Simulation summary

Formula; Space group; measured; Theory; Result
BeHfF6; P1, no. 1; -; PBEsol, harmonic; "ratio of the lowest phonon gap's upper edge to its lower (1 if there is no gap) by PBEsol 1.1; zero-point energy by PBEsol 64.9 meV per atom; vibrational entropy at 298 K by PBEsol 169.6 J/(mol K)"
Mg2TiSnO6; R3, no. 146; -; PET-OMAD-S (machine-learned potential); "mean linear thermal expansion coefficient at 300 K 7.777 10⁻⁶/K; mean Grüneisen parameter at 300 K 1.220; heat capacity at constant pressure at 300 K 190.4 J/(mol K); entropy at 298.15 K 164.3 J/(mol K)"
magnesium metagermanate ilmenite (MgGeO3); -; linear thermal expansion coefficient 7.77 10⁻⁶/K (333 K, X-ray powder diffraction), linear thermal expansion coefficient 6.84 10⁻⁶/K (in the basal plane, 315 K, X-ray powder diffraction); GGA-PBEsol; "lowest optical phonon at the zone centre (negative if imaginary) 197.3 cm⁻¹; mean linear thermal expansion coefficient at 300 K 7.492 10⁻⁶/K; thermal expansion coefficient across the c axis at 300 K 6.678 10⁻⁶/K; thermal expansion coefficient along the c axis at 300 K 9.121 10⁻⁶/K; mean Grüneisen parameter at 300 K 1.300; heat capacity at constant pressure at 300 K 90.30 J/(mol K)"
VBO4; I41/amd, no. 141; -; a learned potential, quasi-harmonic to first order, at constant pressure, on a structure that the potential relaxed and DFT didn't; heat capacity at constant pressure at 300 K by a learned potential 88.2 J/(mol K)